B2 caesium bromide (CsBr) / LDA / mean linear thermal expansion coefficient at 300 K 37.32 10⁻⁶/K / mean Grüneisen parameter at 300 K 2.052 / heat capacity at constant pressure at 300 K 52.82 J/(mol K) / entropy at 298.15 K 108.34 J/(mol K) [expt.: linear thermal expansion coefficient 46.5 10⁻⁶/K (CsCl structure, 283 K, dilatometer), Grüneisen parameter 2 (CsCl structure, high-temperature limit), heat capacity 51.8 J/(mol K) (CsCl structure, 300 K), standard entropy 27.1 cal/(mol K) (CsCl type, 298 K)]
Ge1 Ru1 [Pm3̄m, no. 221] / PET-OMAD-S (machine-learned potential) / mean linear thermal expansion coefficient at 300 K 10.87 10⁻⁶/K / mean Grüneisen parameter at 300 K 2.447 / heat capacity at constant pressure at 300 K 48.14 J/(mol K) / entropy at 298.15 K 63.66 J/(mol K)
Cd1 Mg1 Se2 [Cm, no. 8] / PBEsol / mean linear thermal expansion coefficient at 300 K 3.037 10⁻⁶/K / mean Grüneisen parameter at 300 K 0.316 / heat capacity at constant pressure at 300 K 94.24 J/(mol K) / entropy at 298.15 K 153.92 J/(mol K)
Al1 Ga1 Sb2 [I4̄2d, no. 122] / r²SCAN (remark: doubtful: differences from other cells or methods may come from unequal k-meshes, smearings or other settings) / mean linear thermal expansion coefficient at 300 K 5.223 10⁻⁶/K / mean Grüneisen parameter at 300 K 0.648 / entropy at 298.15 K 140.52 J/(mol K)
cassiterite (tin(IV) oxide) (SnO2) / PET-OMAD-S (machine-learned potential) / mean linear thermal expansion coefficient at 300 K 3.976 10⁻⁶/K / mean Grüneisen parameter at 300 K 0.828 / heat capacity at constant pressure at 300 K 56.88 J/(mol K) / entropy at 298.15 K 55.92 J/(mol K) [expt.: linear thermal expansion coefficient 4.32 10⁻⁶/K (tetragonal), Grüneisen parameter 0.88, heat capacity 52.6 J/(mol K) (tetragonal, 298 K), standard entropy 49.04 J/(mol K) (298.15 K)]
Os1 Ru1 Se4 [P2₁/c, no. 14] / PET-OMAD-S (machine-learned potential) / mean linear thermal expansion coefficient at 300 K 7.866 10⁻⁶/K / mean Grüneisen parameter at 300 K 1.631 / heat capacity at constant pressure at 300 K 139.80 J/(mol K) / entropy at 298.15 K 169.62 J/(mol K)
CrB₄ (chromium tetraboride) [Pnnm, no. 58] / PBEsol / mean linear thermal expansion coefficient at 300 K 4.850 10⁻⁶/K / mean Grüneisen parameter at 300 K 1.280 / heat capacity at constant pressure at 300 K 69.25 J/(mol K) / entropy at 298.15 K 39.135 J/(mol K)
rocksalt scandium monophosphide (ScP) / LDA / mean linear thermal expansion coefficient at 300 K 8.858 10⁻⁶/K / mean Grüneisen parameter at 300 K 1.424 / heat capacity at constant pressure at 300 K 44.10 J/(mol K) / entropy at 298.15 K 44.64 J/(mol K)
La1 Se2 Y1 [P4/mmm, no. 123] / PBEsol / mean linear thermal expansion coefficient at 300 K 12.29 10⁻⁶/K / mean Grüneisen parameter at 300 K 1.875 / heat capacity at constant pressure at 300 K 99.80 J/(mol K) / entropy at 298.15 K 156.96 J/(mol K)
Ni1 Sc1 [Pm3̄m, no. 221] / PBEsol / mean linear thermal expansion coefficient at 300 K 12.22 10⁻⁶/K / mean Grüneisen parameter at 300 K 1.661 / heat capacity at constant pressure at 300 K 49.02 J/(mol K) / entropy at 298.15 K 69.20 J/(mol K)
lonsdaleite (carbon) (C) / PBEsol / mean linear thermal expansion coefficient at 300 K 0.980 10⁻⁶/K / mean Grüneisen parameter at 300 K 0.709 / heat capacity at constant pressure at 300 K 6.367 J/(mol K) / entropy at 298.15 K 2.409 J/(mol K) [expt.: C (Fd-3m): linear thermal expansion coefficient 1 10⁻⁶/K (293 K, selected literature value); C (diamond, Fd-3m): Grüneisen parameter 1.1 (293 K, from expansion), heat capacity 6.03 J/(mol K) (normal conditions); C (phase not stated): standard entropy 5.74 J/(mol K) (298.15 K, thermodynamically stable form)]
Al1 C1 Ti3 [Pm3̄m, no. 221] / PET-OMAD-S (machine-learned potential) / mean linear thermal expansion coefficient at 300 K 5.869 10⁻⁶/K / mean Grüneisen parameter at 300 K 1.105 / heat capacity at constant pressure at 300 K 101.85 J/(mol K) / entropy at 298.15 K 104.15 J/(mol K)
Cu2 In2 S3 Te1 [C2, no. 5] / PBEsol / mean linear thermal expansion coefficient at 300 K 6.860 10⁻⁶/K / mean Grüneisen parameter at 300 K 0.824 / heat capacity at constant pressure at 300 K 187.04 J/(mol K) / entropy at 298.15 K 287.84 J/(mol K)
TiPtSi [F-43m] / r²SCAN / mean linear thermal expansion coefficient at 300 K 6.276 10⁻⁶/K / mean Grüneisen parameter at 300 K 1.557 / heat capacity at constant pressure at 300 K 67.08 J/(mol K) / entropy at 298.15 K 77.79 J/(mol K)
Ca1 Se4 Sn3 [Pm3̄m, no. 221] / LDA / mean linear thermal expansion coefficient at 300 K 18.54 10⁻⁶/K / mean Grüneisen parameter at 300 K 2.152 / heat capacity at constant pressure at 300 K 201.60 J/(mol K) / entropy at 298.15 K 348.88 J/(mol K)
CsCl-type caesium iodide (CsI) / PET-OMAD-S (machine-learned potential) / mean linear thermal expansion coefficient at 300 K 43.52 10⁻⁶/K / mean Grüneisen parameter at 300 K 1.751 / heat capacity at constant pressure at 300 K 53.04 J/(mol K) / entropy at 298.15 K 123.12 J/(mol K) [expt.: linear thermal expansion coefficient 48 10⁻⁶/K (CsCl type, single crystal), Grüneisen parameter 2.01, heat capacity 52.2 J/(mol K), standard entropy 123 J/(mol K) (cubic)]
calcite LuBO3 [R-3c] / PBEsol / mean linear thermal expansion coefficient at 300 K 2.231 10⁻⁶/K / mean Grüneisen parameter at 300 K 0.409 / heat capacity at constant pressure at 300 K 82.55 J/(mol K) / entropy at 298.15 K 90.25 J/(mol K) [expt.: linear thermal expansion coefficient 1.5 10⁻⁶/K (calcite, along a)]
CsCl-type LaIn [Pm3̄m, no. 221] / r²SCAN / mean linear thermal expansion coefficient at 300 K 12.86 10⁻⁶/K / mean Grüneisen parameter at 300 K 1.481 / heat capacity at constant pressure at 300 K 50.68 J/(mol K) / entropy at 298.15 K 100.56 J/(mol K)
wulfenite (PbMoO4) [I41/a] / PET-OMAD-S (machine-learned potential) / mean linear thermal expansion coefficient at 300 K 16.34 10⁻⁶/K / mean Grüneisen parameter at 300 K 1.514 / heat capacity at constant pressure at 300 K 121.56 J/(mol K) / entropy at 298.15 K 163.08 J/(mol K) [expt.: linear thermal expansion coefficient 18.7 10⁻⁶/K (powder, 298 to 1173 K, high-temperature X-ray diffraction), Grüneisen parameter 1.362 (298 K, Hill average from single-crystal elastic constants, ultrasonic pulse), heat capacity 119.7 J/(mol K) (298.15 K), standard entropy 166.1 J/(mol K) (wulfenite, 298 K)]
zircon-type yttrium vanadate (YVO4) / PBEsol / mean linear thermal expansion coefficient at 300 K 3.812 10⁻⁶/K / mean Grüneisen parameter at 300 K 0.664 / heat capacity at constant pressure at 300 K 111.72 J/(mol K) / entropy at 298.15 K 115.50 J/(mol K) [expt.: linear thermal expansion coefficient 7.3 10⁻⁶/K, heat capacity 115 J/(mol K) (zircon, 298 K)]
Ni3 Pt1 Si8 [Pm3̄m, no. 221] / PBEsol / mean linear thermal expansion coefficient at 300 K 9.861 10⁻⁶/K / mean Grüneisen parameter at 300 K 1.751 / heat capacity at constant pressure at 300 K 266.8 J/(mol K) / entropy at 298.15 K 280.7 J/(mol K)
PdTe2 [P-3m1] / PBEsol / mean linear thermal expansion coefficient at 300 K 11.56 10⁻⁶/K / mean Grüneisen parameter at 300 K 1.385 / heat capacity at constant pressure at 300 K 74.64 J/(mol K) / entropy at 298.15 K 124.92 J/(mol K) [expt.: linear thermal expansion coefficient 12 10⁻⁶/K (Cd(OH)2 (C6) type, along a, 293 to 847 K, high-temperature X-ray diffraction), heat capacity 18.31 cal/(mol K) (298 K), standard entropy 126.6 J/(mol K) (hexagonal, 298 K)]
Bi3 Pt4 Sb1 Sc4 [P4̄3m, no. 215] / PET-OMAD-S (machine-learned potential) / mean linear thermal expansion coefficient at 300 K 10.11 10⁻⁶/K / mean Grüneisen parameter at 300 K 1.799 / heat capacity at constant pressure at 300 K 290.8 J/(mol K) / entropy at 298.15 K 450.4 J/(mol K)
Cu3TaS2Te2 [Cmm2] / r²SCAN / mean linear thermal expansion coefficient at 300 K 13.83 10⁻⁶/K / mean Grüneisen parameter at 300 K 0.978 / heat capacity at constant pressure at 300 K 188.96 J/(mol K) / entropy at 298.15 K 285.12 J/(mol K)